Computed values

LaPd₃S₄ in Pm-3n was studied in r2SCAN, where its density equals 6.28 g/cm³, its energy above competing phases equals -40 meV/atom, its cohesive energy equals 4.63 eV/atom and its states at Fermi level equals 0.44 per eV per atom. NiF₃ (nickel trifluoride) in R-3 was studied in derived from harmonic phonons (r2SCAN, with PBE+U's Born charges), where its harmonic heat capacity per volume at 298 K by r2SCAN equals 3.09 MJ/(m³·K). KCu₃S₂ in P6₃/mmc was studied in HSE06, where its calculated band gap equals 2.41 eV. Measurements on KCu3S2 (C2/m) find a band gap of 1.46 eV (powder, UV-vis absorption). LiPaN₂ in I4₁/amd was studied in r2SCAN, where its static dielectric constant equals 26.1. Na2Ba(CO3)2 in R-3 was studied in HSE06, where its calculated least direct gap equals 6.19 eV. LaCdI₅ in C2/m was studied in a calculation of effective masses (r2SCAN on HSE06+D3's structure, without spin-orbit coupling), where its mean hole mass equals 1.17 mₑ, its density-of-states mass of the electrons equals 1.15 mₑ, its electron mass in the lightest direction equals 0.76 mₑ, its electron mass in the heaviest direction equals 5.97 mₑ, its electrons' distance to the next band at their edge equals 0.22 eV and its density-of-states mass of the holes equals 3.02 mₑ. KRhTe₂ in R-3m was studied in r2SCAN, where its bulk modulus equals 45 GPa. RbLu₂F₇ in C2/c was studied in r2SCAN, where its density equals 5.99 g/cm³ and its cohesive energy equals 5.65 eV/atom. Within rVV10, B₂Al₄N₃Sb₃ in P3m1 is found to have a formation energy of -0.04 eV/atom. Within r2SCAN, LuO (lutetium monoxide) in Fm-3m is found to have a density of 12.35 g/cm³, a cohesive energy of 6.42 eV/atom and a states at Fermi level of 0.363 per eV per atom. KZnP in P-6m2 (gap: HSE06, wavelength: 589, thickness: 500) was studied in r2SCAN with independent particles and HSE06's gap, at long wavelengths, where its long-wave refractive index by independent particles equals 2.60 and its long-wave birefringence by independent particles equals 0.676. K₂MoO₃S in C2/m was studied in r2SCAN+rVV10 (remark: without LO-TO splitting), where its highest zone-center phonon equals 905 cm-1. Within r2SCAN, Cu₂BeSiSe₄ in Pmn2₁ is found to have a density of 5.06 g/cm³, an energy above competing phases of 25 meV/atom and a cohesive energy of 3.79 eV/atom. Within PBE, WOsB4 in Pmma is found to have a density of 12.44 g/cm³, a cohesive energy of 7.31 eV/atom and a states at Fermi level of 0.20 per eV per atom. Within PBEsol, half-Heusler LiInSi is found to have a bulk modulus of 55 GPa. Within r2SCAN, BaMg₂Sb₂ in I4/mmm is found to have an electronic permittivity by r2SCAN of 10.28. Within PBEsol+D3, wurtzite zinc(II) sulfide ((10-10) in-plane biaxial strain of +1.5%) is found to have an electron effective mass of 0.17 m_e. Experimentally, unstrained ZnS (P63mc) has an electron mass of 0.28 m_e (experimental value quoted from Madelung's 1992 compilation). CuMnFeTe₃ in Imm2 was studied in r2SCAN, where its formation energy equals -0.20 eV/atom. Pb2ZnSe2Te in I4/mmm was studied in PET-MAD-S 1.6 (machine-learned potential), where its elastic constant C44 equals 5.77 GPa and its Poisson's ratio (Hill average) equals 0.339. Within r2SCAN, RbBrF₄ (rubidium tetrafluorobromate(III)) in I4/mcm is found to have a magnetic moment of 0.00 μB/atom. MnFeIr₂ in I4/mmm was studied in r2SCAN, where its density equals 15.15 g/cm³, its cohesive energy equals 5.81 eV/atom and its states at Fermi level equals 0.689 per eV per atom. Within PBE+U linear response, mean field, AgFeSe₂ in Pna2₁ (transition: Néel) is found to have a mean-field Néel temperature by linear response of 973 K. CeCd in P4/mmm was studied in r2SCAN, where its density equals 7.16 g/cm³, its energy above competing phases equals 11 meV/atom and its cohesive energy equals 2.78 eV/atom. LiSmP₄O₁₂ in C2/c was studied in Boltzmann equation in r2SCAN, where its share of the lattice thermal conductivity that is tunnelling between modes at 300 K by the Boltzmann equation in r2SCAN equals 11 %, its mean lattice thermal conductivity at 300 K by the Boltzmann equation in r2SCAN equals 3.23 W/(m K), its ratio of the lattice thermal conductivity in r2SCAN at 300 K in the best direction to that in the worst equals 1.2, its lattice thermal conductivity in r2SCAN at 300 K in the worst direction equals 3.03 W/(m K) and its mean width of the phonons, as a share of their frequency, in r2SCAN at 300 K equals 1.7 %.